First-principles data

Hf2CB (I41/amd) by GGA-PBEsol => atomic volume 12.9 A^3/atom
yttrium indium oxide (YInO3) (#33) by MACE-MPA-0 (machine-learned potential) => atomic volume 13.5 A^3/atom; vs measured: YInO3 (P63cm): volume 13.86 Å³/atom (diffraction)